{"formula": "TaW", "sg": "P-1", "case": "(010) surface plane, 10.5 Å slab", "xc": "HSE06", "remark": "doubtful: it includes the strain energy of another functional's geometry", "surface energy γ [J m⁻²]": 3.57}
{"formula": "perovskite YTiO3", "sg": "Pnma", "case": "(100) surface plane, 2 O termination above Y", "xc": "r2SCAN", "surface energy γ [J m⁻²]": 1.32}
{"formula": "wurtzite-derived Mg2SbN3", "case": "V_N, 8b (0.16, 0.17, 0.39), μi set by the competing phases the host would decompose into", "xc": "r2SCAN with HSE06 band edges", "remark": "further charges may be stable", "E_f(q = +2, EF = E_VBM) [eV]": -0.46, "E_f(q = +1, EF = E_VBM) [eV]": -0.92, "E_f(q = 0, EF = E_VBM) [eV]": 1.74}
{"formula": "nickel germanide (NiGe)", "sg": "P6/mmm", "xc": "r2SCAN", "cell volume per atom [Å3/atom]": 13.9, "experimental value": "NiGe (Pnma): volume 13.40 Å³/atom (diffraction)"}
{"formula": "RhGe", "sg": "Pnma", "xc": "r2SCAN", "perceptual lightness L*": 76, "a* (CIELAB colour)": -3, "CIELAB yellow-blue coordinate b*": 3, "CIE 1976 a,b chroma": 4}
{"formula": "Y4OS3", "sg": "Cmmm", "xc": "HSE06", "elastic Debye temperature θD [K]": 433.2}
{"formula": "O0.6667Sn0.3333 glass", "case": "H_O", "xc": "HSE06", "remark": "this method failed its lab check; a learned potential made the glass; only 2 of 6 sites gave a value", "standard deviation of the (+1/-1) charge transition level above the VBM across sites [eV]": 0.00}
{"formula": "Na6VBr6Cl2", "sg": "Fm-3m", "xc": "r2SCAN+U+rVV10 shifted to the HSE06 gap", "E_onset (direct absorption, α = 10/μm) [eV]": 6.24, "direct absorption coefficient at 589 nm [per μm]": 0.00, "ideal solar cell efficiency for a 0.5 μm thick absorber with direct absorption only [%]": 0.0}
{"formula": "HfNi6Ga6", "sg": "Immm", "xc": "r2SCAN", "(ρλ)_max (worst transport axis) [×10⁻¹⁶ Ω m²]": 23.0, "spin polarization of the current [%]": 0.0}
{"formula": "Mg2AuGa3", "sg": "Pmm2", "xc": "r2SCAN", "density ρ [g/cm³]": 6.862, "average nearest-neighbor distance ⟨dNN⟩ [Å]": 2.638, "a [Å]": 3.346, "lattice constant b [Å]": 4.375, "lattice parameter c [Å]": 7.519, "Au-site bond length averaged over the 11 nearest neighbours [Å]": 2.910}
{"formula": "TlEuW2O8", "sg": "C2/c", "xc": "r2SCAN", "valence-band effective DOS at 300 K [cm⁻³]": 6e+19, "energy offset ΔE to the next same-spin valence band [eV]": 0.03, "magnitude of the VBM offset between spin channels [eV]": 0.01}
{"formula": "LaMn3Ga4O12", "sg": "Im-3", "xc": "r2SCAN+U", "slope of Eg versus pressure [meV/GPa]": 20.8, "calculated V(dE_g/dV) [eV]": -4.41, "calculated dE_g^dir/d ln V [eV]": -4.37, "d ln μ/d ln V of the magnetic moment μ": 0.28, "modulus of hydrostatic compression [GPa]": 212}
{"formula": "Na2Al2Si3O10·3H2O", "sg": "Cc", "xc": "r2SCAN", "shear modulus of elasticity [GPa]": 27.9, "E-modulus [GPa]": 70.6, "Poisson's ratio (μ)": 0.27, "density ρ [g/cm³]": 2.29, "modulus of hydrostatic compression [GPa]": 47.8, "universal elastic anisotropy index": 0.99, "experimental value": "Na2Al2Si3O10(H2O)3 (paranatrolite): density 2.2 g/cm³ (calculated from X-ray cell)"}
{"formula": "SrSc2Ni9", "sg": "R-3m", "xc": "r2SCAN+SOC", "orbital moment μL of Sc for spins parallel to the c axis [Bohr magnetons]": -0.002, "orbital contribution to the Sc magnetic moment with spins oriented along the a axis [Bohr magnetons]": -0.002}
{"formula": "Ca2BiTaO6", "sg": "Fm-3m", "xc": "WC", "remark": "doubtful: it includes the strain energy of another functional's geometry", "enthalpy of formation [eV atom⁻¹]": -2.33}
{"formula": "Hg3BeTe4", "sg": "I-42m", "case": "holes", "xc": "HSE06+SOC", "peak relaxation-time-normalized power factor at 300 K [×10¹⁰ W/(m K² s)]": 5.0, "peak relaxation-time-normalized power factor at 600 K [×10¹⁰ W/(m K² s)]": 14, "peak relaxation-time-normalized power factor at 900 K [×10¹⁰ W/(m K² s)]": 26}
{"formula": "lanthanum aluminate (LaAlO3)", "sg": "Cmcm", "case": "F_O, crystallographic site 8f, atomic coordinates (0, 0.31, 0.09)", "xc": "r2SCAN with HSE06 band edges", "remark": "further charges may be stable", "(+1/−1) level relative to the valence band maximum [eV]": 5.23, "(+1/−1) level's depth below the conduction band minimum [eV]": 0.85}
{"formula": "Ag2Pd2SnSb", "sg": "P4mm", "xc": "HISS+SOC", "calculated band-gap energy [eV]": 0.00}
{"formula": "TiSiTe", "sg": "P4/nmm", "xc": "PBEsol", "cell volume per atom [Å3/atom]": 18.4}
{"formula": "distorted infinite-layer CaFeO2", "xc": "r2SCAN+U", "(s11 + s12) at T = 0 K [1/TPa]": 3.59, "elastic compliance constant s13 at T = 0 K [1/TPa]": -2.36, "elastic compliance constant s33 at T = 0 K [1/TPa]": 12.6}
{"formula": "Zr5Hg", "sg": "P4/mmm", "case": "lattice fixed to that of Zr5Zn", "xc": "PBEsol", "frequency of the lowest Γ-point optical mode (negative values denote imaginary frequencies) [cm^-1]": 55.04}
{"formula": "8H-ZnS", "sg": "P63mc", "xc": "TASK", "calculated band-gap energy [eV]": 3.79, "experimental value": "band gap 3.83 eV (8H)"}
{"formula": "CePdSn", "sg": "Pnma", "xc": "r2SCAN", "modulus of the Ce atomic spin moment with SO coupling [Bohr magnetons]": 0.95}
{"formula": "Na4TlI5", "sg": "Immm", "case": "Li_Na (site 1 of 2), 1 out of 12", "xc": "HSE06", "a [Å]": 4.607, "lattice constant b [Å]": 6.704, "lattice parameter c [Å]": 23.40, "⟨d⟩ from the doped site to its 6 NNs [Å]": 3.145, "ΔV/V (per-atom volumes) [%]": -1.320}